Formula, Space group, Case, Method, Remark, Result, experiment
WMoSe4, Pmma, "two-dimensional crystal, 2L", PBE+D3(BJ), -, surface ionization potential 5.00 eV, -
AlYO3, P3m1, -, LDA (VWN), -, average electron effective mass 0.39 m0, -
LiMnO2, P21, -, r2SCAN+U+rVV10, -, ΔEf -2.12 eV/atom, "LiMnO2 (Pmmn): formation enthalpy = -839.4 kJ/mol (powder, 300 K)"
CuSeS, Pca21, "biaxial ε∥ = +3%, (001) plane", PBE, -, calculated energy gap 0.00 eV, "unstrained CuSeS (phase not stated): band gap = 0 eV (a metal, no gap)"
SeO2, P1, -, r2SCAN+rVV10, -, calculated energy gap 3.40 eV, -
AgScMo2O8, P-3m1, -, "r2SCAN, of the electrons alone, at long wavelengths", -, optical index n 1.928; n_max − n_min 0.139, -
ZnNi2O4, Fd-3m, -, r2SCAN, -, calculated density 6.00 g/cm^3; atomization energy per atom 4.42 eV/atom; total DOS at the Fermi energy 0.575 per eV per atom, -
zinc-blende CdTe, F-43m, at 1 GPa, PBEsol, -, cell volume per atom 33.5 Å³/atom, CdTe (F-43m) at ambient pressure: volume = 34.01 Å³/atom (diffraction)
Li2LaPd, Cmcm, -, r2SCAN, -, ΔEf -0.34 eV/atom, -
UCoGa5, P4/mmm, -, r2SCAN, -, maximum local magnetic moment 2.16 μB; saturation magnetization 0.00 T; abs(P(EF)) 0.0 %; energy by which FM order is favored over the best competing order -81 meV per magnetic atom, -
LiMnN, P4/nmm, -, r2SCAN+rVV10, -, calculated density 4.17 g/cm^3; atomization energy per atom 3.87 eV/atom, -
HgAu2Se2, P41212, -, r2SCAN+rVV10, -, O2 uptake by weight in the first reaction step 3.5 %, -
K2BiBr6, P21/c, -, HSE06, -, calculated energy gap 0.50 eV, -
SrRuSnF, P4/nmm, -, r2SCAN, the magnetic order is undecided, maximum local magnetic moment 1.04 μB; saturation magnetization 0.13 T; abs(P(EF)) 30 %; energy by which FM order is favored over the best competing order 0.0 meV per magnetic atom, -
In3NAs2, I-4m2, -, PBEsol, -, Hill shear modulus 27.28 GPa; E_VRH 72.66 GPa; elastic constant C11 117.7 GPa; elastic constant C12 45.20 GPa; elastic constant C13 59.21 GPa; elastic constant C33 88.08 GPa, -
CrRuO4, P21/c, -, r2SCAN+U, -, cell volume per atom 10.2 Å³/atom, -
Ga2ZrF6, Pnnm, -, PBE, -, calculated density 2.58 g/cm^3; E_compound − E_competing phases 25 meV/atom; atomization energy per atom 4.84 eV/atom, -
ZrC2, P6/mmm, -, r2SCAN, -, density of states N(E) averaged over approximately EF ± 0.2 eV 0.293 states/eV per atom; mean Fermi speed 8.630 10⁵ m/s, -
KLaCo2O6, C2/c, -, r2SCAN, -, ΔEf -1.83 eV/atom, -
"Ru: the Ru(0001) surface with 2 C and 2 O added, structure e8f01d", -, -, PBEsol, -, relative energy (starting structure = 0) -0.76 eV, -
Ca5Pd3O12, P-62m, -, PBEsol, -, cell volume per atom 11.9 Å³/atom, -
SrCa5Sn3, Cccm, -, PBE, -, ΔEf -0.61 eV/atom, -
CuAlS2, P21/c, -, r2SCAN, -, calculated density 3.74 g/cm^3; atomization energy per atom 4.15 eV/atom, "CuAlS2 (chalcopyrite, I-42d): density = 3.47 g/cm³"
LiBePO4, Pna21, -, r2SCAN+rVV10, -, calculated density 2.68 g/cm^3; E_compound − E_competing phases 12 meV/atom; atomization energy per atom 5.65 eV/atom, -
Cs2NaP, P63/mmc, -, r2SCAN, -, calculated density 3.38 g/cm^3; E_compound − E_competing phases 1 meV/atom; atomization energy per atom 1.82 eV/atom, -
TiTaCu2, P-6m2, -, PBE, -, cell volume per atom 15.2 Å³/atom, -
UNiSi, Pnma, -, r2SCAN, -, maximum local magnetic moment 2.08 μB; saturation magnetization 0.00 T; abs(P(EF)) 0.0 %; energy by which FM order is favored over the best competing order -7 meV per magnetic atom, -
Ti2HfC3, I4/mmm, -, PET-MAD-S 1.6 (machine-learned potential), -, "elastic constant C44 158.9 GPa; Poisson's ratio from the Hill-averaged bulk and shear moduli 0.192; speed of sound (longitudinal, polycrystalline) 7.653 km/s; polycrystalline transverse sound velocity 4.724 km/s; ΘD (elastic) 696.7 K", -
YPdBr6, P-1, -, r2SCAN+rVV10, -, calculated density 4.94 g/cm^3; E_compound − E_competing phases 110 meV/atom; atomization energy per atom 3.34 eV/atom, -
ScFe2, Fd-3m, "Y substituting for Sc, 1 in 8", PBE, -, unit-cell edge length a 7.010 angstrom; mean dopant-site bond length (CN = 16) 2.970 angstrom; per-atom volume change ΔV/V0 1.655 %, -
Nb3W3Al2, R32, -, r2SCAN, -, lowest optical phonon frequency at Γ (imaginary shown as negative) 58.64 1/cm, -
KSi4(SeH)3Se7, P-1, -, r2SCAN+rVV10, -, calculated density 3.45 g/cm^3; atomization energy per atom 3.48 eV/atom, -